Simulation summary

[r²SCAN + SOC] K2PbBe2F8 (R-3m), electrons: Seebeck coefficient at 600 K and a carrier concentration of 1e+18 cm⁻³ = -772 μV K⁻¹, Seebeck coefficient at 600 K and a carrier concentration of 1e+19 cm⁻³ = -573 μV K⁻¹, Seebeck coefficient at 600 K and a carrier concentration of 1e+20 cm⁻³ = -375 μV K⁻¹, Seebeck coefficient at 600 K and a carrier concentration of 1e+21 cm⁻³ = -174 μV K⁻¹
[r²SCAN] SrVO2(PO4) (P21/c), (102) slab: surface energy σ = 0.5 J/m2
[r²SCAN] cesium hexafluoroantimonate (CsSbF6) (R-3m): atomic volume = 19 Å^3/atom [experimental value: CsSbF6 (R-3): volume 18.62 Å³/atom (diffraction)]
[r²SCAN+rVV10] KAg3Cl4 (I-42m): Ag–Cl nearest-neighbor distance = 2.57 Å, K–Cl nearest-neighbor distance = 3.12 Å
[r²SCAN+rVV10] BaSrMnTe3 (Cmcm) (remark: elastically unstable): density = 5.16 g/cm³
[r²SCAN] spinel CdCr2S4 (Fd-3m): stiffness matrix element C11 = 119 GPa, stiffness matrix element C12 = 74.4 GPa, stiffness matrix element C44 = 46.0 GPa
[r²SCAN] MnCdZn14Ge16As24P8 (P1), anion: P: reaction energy for hydrolysis to PH3 = -0.53 eV per H₂O
[r²SCAN] TiGe2O6 (C2/c), (110) slab: surface energy σ = 0.6 J/m2
[r²SCAN+rVV10] YPt3Ge (P4mm): enthalpy of formation = -1.0 eV atom⁻¹
[r²SCAN+rVV10] TlPbGaS3 (Cmcm): Ga–S nearest-neighbor distance = 2.24 Å, Pb–S nearest-neighbor distance = 2.94 Å, Tl–S nearest-neighbor distance = 3.22 Å
[r²SCAN] SrIrGa2 (Pmmn): N(E_F) including spin-orbit coupling = 0.48 per eV per atom
[HSE06 + SOC] AgCuCdSiSe4 (I-4): 900 K thermoelectric power (TEP) without doping = -529 μV K⁻¹
[r²SCAN] Ni2Ga3 (P-3m1): ħω_p = 5.5 eV, v_F,rms = 0.77 ×10⁶ m/s, logarithmic average phonon frequency ω_log = 19 meV, ħω̄_2 = 21 meV, λ⟨(ħω)²⟩ = 80 meV², phonon energy ħω where cumulative λ(ω) reaches λ/2 = 20 meV
[r²SCAN] Cr2GeN (R-3m): Cr–N nearest-neighbor distance = 2.04 Å, Cr–Ge nearest-neighbor distance = 2.66 Å
[r²SCAN] takedaite (calcium orthoborate), (01-12) slab, O termination above Ca: surface energy σ = 0.8 J/m2
[r²SCAN] V2CrPd9 (P4/mmm): mean atoms-in-molecules (AIM) basin volume for V = 10.1 Å³, mean atoms-in-molecules (AIM) basin volume for Cr = 10.9 Å³, mean atoms-in-molecules (AIM) basin volume for Pd = 16.1 Å³
[r²SCAN] ScZrMo2C3 (Cm): shear modulus of elasticity = 108 GPa, Young's modulus = 275 GPa, Poisson coefficient = 0.27, density = 6.59 g/cm³, inverse volume compressibility = 194 GPa, universal anisotropy index A^U = 0.26
[r²SCAN+U] orthorhombic Li2NiO2, calculated at 600 K: lattice contribution to the thermal conductivity = 15 W/m·K, lattice thermal conductivity κ_pure of isotopically pure material = 15 W/m·K, κ_lat (grain size 100 nm) = 11 W/m·K, thermal diffusivity α (lattice only) = 3.6 mm²/s, heat capacity at constant volume (C_v) = 4.09 MJ/(m³ K), heat-capacity-weighted anharmonic linewidth (% of frequency) = 3.2
[r²SCAN+rVV10] R3m InSe(0001) on P-3m1 Mg3Sb2(0001), fit 2: W_sep = 0.330 J/m2, shortest interatomic distance across the interface = 2.99 Å, interface dipole = 0.459 eV
[r²SCAN] Sc2Zn3Al3 (Pmmm) (remark: metallic, and in good metals electrons carry most of the heat): bulk-to-shear modulus ratio = 1.35, longitudinal sound velocity = 6.22 km s⁻¹, transverse wave speed c_T = 3.80 km s⁻¹, Debye-averaged speed of sound = 4.19 km s⁻¹, T_D = 489 K, minimum lattice thermal conductivity = 1.2 W/m·K
[r²SCAN+rVV10] glassy Hf0.33La0.3Al0.29Si0.08O1.7 (remark: a learned potential made the glass): density = 6.24 g/cm³
[r²SCAN + SOC] α-quartz beryllium fluoride, conduction electrons: Seebeck coefficient at 900 K and a carrier concentration of 1e+18 cm⁻³ = -580 μV K⁻¹, Seebeck coefficient at 900 K and a carrier concentration of 1e+19 cm⁻³ = -383 μV K⁻¹, Seebeck coefficient at 900 K and a carrier concentration of 1e+20 cm⁻³ = -194 μV K⁻¹
[r²SCAN+rVV10] PdCoO2(0001)/RuSi(100) interface: shortest interatomic distance across the interface = 2.34 Å, interface dipole = -0.08 eV
[r²SCAN] AlN(0001) contacted by NiAs2: specific interfacial energy = 2.01 J/m2
[r²SCAN] Ca3LaP3 (P213), calculated at 300 K: cubic anharmonicity of the forces at classical thermal amplitudes as a percentage of the harmonic term = 16, percentage share of four-phonon interactions in the scattering of heat-conducting phonons = 6, 100 × κ_C/(κ_P + κ_C) = 14
[AM05] B1 lead telluride: computed maximum bandgap in the neighbourhood of the Fermi energy = 0.714 eV, computed electronic gap between occupied and empty levels = 0.714 eV [experimental value: band gap 0.29 eV (NaCl type, at L)]
[r²SCAN] ZrGaTl2 (I4/mmm): density of states within about 0.2 eV of the Fermi energy = 0.298 states/eV per atom, Fermi velocity averaged over the Fermi surface = 7.807 10⁵ m/s
[r²SCAN] SrHN (I4mm): atomic volume = 14 Å^3/atom
[r²SCAN+rVV10] Cs3KTe2 (P-4m2): number of 5p electrons per tellurium atom in filled states = 5.4, Te 5p-band center vs. VBM (occupied states) = -0.39 eV
[r²SCAN] TiPdPtCu (I-4m2): shear modulus of elasticity = 85.9 GPa, Young's modulus = 226 GPa, Poisson coefficient = 0.32, density = 12.1 g/cm³, inverse volume compressibility = 206 GPa, universal anisotropy index A^U = 0.81
[HSE06 + SOC] aluminum tantalate (AlTaO4) (C2/m), conduction electrons: maximum S²σ/τ at 300 K = 12 ×10¹⁰ W/(m K² s), maximum S²σ/τ at 600 K = 25 ×10¹⁰ W/(m K² s), maximum S²σ/τ at 900 K = 34 ×10¹⁰ W/(m K² s)
[HSE06] gallium nitride (GaN), pair made of a lithium substitutional on gallium and a boron substitutional on gallium (Li_Ga–B_Ga) (remark: the host may rearrange around B_Ga–Li_Ga(+1)): E(0/+1) - E_VBM = 0.51 eV, E_CBM - E(0/+1) = 2.69 eV